First-principles data

[r²SCAN] AsGa4N3 (space group P3m1, trigonal), +3% (10-10) biaxial strain: electronic DOS in a window of about ±0.2 eV centered on the Fermi energy = 0.087 states/eV per atom, mean biaxial stress (tension positive) = 7.369 GPa
[MACE-MPA-0 (machine-learned potential)] MnNi3Zn2 (space group P-3m1, trigonal): arithmetic mean of the Voigt and Reuss shear moduli = 44.75 GPa, Hill Young's modulus EH = 121.9 GPa, elastic tensor component C11 = 266.3 GPa, elastic tensor component C12 = 106.3 GPa, elastic tensor component C13 = 70.39 GPa, elastic tensor component C33 = 299.1 GPa
[HSE06+D3(BJ)] NbMoSe4 (space group P-3m1) (remark: doubtful: it includes the strain energy of another functional's geometry): E_form = -0.8 eV per atom
[r²SCAN] Ba2Pd(AsO4)2 (space group C2/m): elastic stiffness constant C11 = 99.8 GPa, elastic stiffness constant C12 = 45.0 GPa, elastic stiffness constant C13 = 31.3 GPa, elastic stiffness constant C22 = 138 GPa, elastic stiffness constant C23 = 28.4 GPa, elastic stiffness constant C33 = 84.2 GPa
[TM] TiAgCuAl (space group P4mm), (110) surface, 8.0 Å film: electronic DOS in a window of about ±0.2 eV centered on the Fermi energy = 0.873 states/eV per atom
[r2SCAN with spin–orbit coupling] B9MgN (space group R-3m, rhombohedral), CB electrons: maximum PF/τ at 300 K = 8.7 ×10¹⁰ W/(m K² s), maximum PF/τ at 600 K = 30 ×10¹⁰ W/(m K² s), maximum PF/τ at 900 K = 58 ×10¹⁰ W/(m K² s)
[HSE06 with spin–orbit coupling] Ba5FSb3 (space group I4/mcm, tetragonal): a-axis electrical conductivity per relaxation time σ/τ of the undoped material at 600 K = 0.00046 ×10¹⁸ per Ω m s, a-axis electrical conductivity per relaxation time σ/τ of the undoped material at 900 K = 0.019 ×10¹⁸ per Ω m s, undoped conductivity σ along lattice vector c divided by scattering time τ at 600 K = 0.00018 ×10¹⁸ per Ω m s, undoped conductivity σ along lattice vector c divided by scattering time τ at 900 K = 0.0088 ×10¹⁸ per Ω m s
[HSE] ordered Sr1.75Ca0.25As (space group R3m, rhombohedral): lowest zone-center optical phonon frequency (negative if imaginary) = 49.42 cm⁻¹
[r2SCAN+rVV10] Cs2SiTe4 (space group C2/m, monoclinic): E above hull = 0.0 meV atom⁻¹, cohesive energy of the solid = 3.09 eV per atom, volumetric mass density = 4.44 g cm⁻³, E_form (SOC) = -0.749 eV per atom
[r²SCAN] hexagonal Mn5Si3: root-mean-square displacement of Mn along one axis at 298 K = 0.070 Å, root-mean-square displacement of Si along one axis at 298 K = 0.070 Å
[GGA-PBEsol] Ta3NbCo8 (space group P-4m2), Zr substituting for Ta (next to 12 Co and 4 Ta), 1 in 6: substitution energy E_sub = -0.2 eV
[r²SCAN] Ga2Ru3Zr (space group P-3m1, trigonal): abs(CQ) for Ga = 0.380 MHz, maximum gallium nuclear quadrupole resonance (NQR) frequency = 0.190 MHz
[GGA-PBEsol] YInO3 (space group P63/mmc) (remark: without LO-TO splitting): highest optical phonon frequency at Γ = 617 cm⁻¹; vs measured: YInO3 (P63cm): highest zone-centre phonon 611 cm⁻¹ (powder, 295 K, Raman)
[r2SCAN+rVV10] AgBiMgTe3 (space group P21/m): Ag 4d projected DOS at the Fermi level (states/eV per Ag atom) = 0.011, Bi 6s projected DOS at the Fermi level (states/eV per Bi atom) = 0.00, Bi 6p projected DOS at the Fermi level (states/eV per Bi atom) = 0.009, Te 5s projected DOS at the Fermi level (states/eV per Te atom) = 0.00, Te 5p projected DOS at the Fermi level (states/eV per Te atom) = 0.014
[r2SCAN with spin–orbit coupling] ordered Hg0.5Cd0.5Te (space group P-4m2, tetragonal) (remark: The undoped crystal's own electrons and holes change the coefficient by 10 μV/K or more up to 10¹⁸ per cm³ at 300 K, up to 10¹⁹ at 600 K and up to 10¹⁹ at 900 K, and the second set's often at heavier doping and lower temperature too. Those values, of which some even have their sign reversed, hang on the gap, and on giving electrons and holes the same relaxation time. r2SCAN usually makes a gap too narrow. HSE06 gives these bands a gap of 0.45 eV): σ/τ (undoped, 300 K) = 0.15 ×10¹⁸ per Ω m s, σ/τ (undoped, 600 K) = 0.67 ×10¹⁸ per Ω m s, σ/τ (undoped, 900 K) = 1.4 ×10¹⁸ per Ω m s
[r²SCAN] CaCu3O4 (space group Cmmm, orthorhombic) (remark: doubtful): magnetic moment per atom = 0.1 μ_B/atom
[r2SCAN+rVV10] Bi2CsKPt (space group Pmma, orthorhombic): V/N = 37 A^3/atom
[r2SCAN+rVV10] InPuS5Sr2 (space group Cmc21, orthorhombic): E_form = -1.9 eV per atom
[r²SCAN] B20 CoSi (space group P213): work of adhesion on sapphire(0001) (r2SCAN) = 0.84 J/m^2
[r2SCAN+rVV10] molybdenite (MoS2) (space group P63/mmc, hexagonal): E above hull = 0.0 meV atom⁻¹, cohesive energy of the solid = 5.04 eV per atom, volumetric mass density = 4.90 g cm⁻³; vs measured: cohesive energy 5.13 eV per atom (heats of formation), density 4.9982 g/cm³ (molybdenite, 299 K, X-ray diffraction)
[r²SCAN] LaSc2Zn6 (space group P6/mmm, hexagonal): magnetization = 0.048 T, spin polarisation P(EF) = 28 %
[r2SCAN+D3(BJ)] Sb2S2Te (space group R-3m): me* = 0.15 m_0
[r2SCAN+rVV10] NNpTe (space group P4/nmm, tetragonal): V/N = 20 A^3/atom
[r²SCAN] H7MgNdNi4 (space group F-43m, cubic): Nd 5d projected DOS at the Fermi level (states/eV per Nd atom) = 0.41, Ni 3d projected DOS at the Fermi level (states/eV per Ni atom) = 0.86, H 1s projected DOS at the Fermi level (states/eV per H atom) = 0.071
[HSE] Li2O5Si2 (space group Ccc2, orthorhombic): calculated E_gap = 7.1 eV
[GGA-PBEsol] GeMgN2 (space group R3m, rhombohedral), +0.5% uniaxial strain parallel to [0001]: lowest zone-center optical phonon frequency (negative if imaginary) = 150.7 cm⁻¹, average κL at 300 K = 47.68 W/mK, lattice thermal conductivity perpendicular to the c axis at 300 K = 54.55 W/mK, phonon thermal conductivity along the c-axis at 300 K = 33.94 W/mK, mean phonon thermal conductivity κph at 300 K, excluding phonon-isotope scattering = 53.70 W/mK
[r²SCAN] NbNi3Pt4 (space group I4/mmm, tetragonal): incompressibility = 235 GPa
[r²SCAN] PTeY (space group Pnma, orthorhombic): real permittivity ε′ at 633 nm = 17, imaginary part of the dielectric function at 633 nm = 9.7
[r²SCAN] GeHg2P4Si (space group I-4, tetragonal): static relative permittivity = 17
[r2SCAN+rVV10] I4/mcm Ta2Ni(110) on R3m MoS2(0001) (remark: this method failed a lab check: work of separation): ideal work of separation (W_sep) = 1.92 J/m^2
[r2SCAN+rVV10] F6Hg3Se2Sn (space group P-3m1, trigonal): shortest Sn–F distance = 1.97 Å, shortest Hg–Se distance = 2.49 Å
[r2SCAN+rVV10] C22H28N2NiO10 (space group P-1, triclinic): me* = 4.80 m_0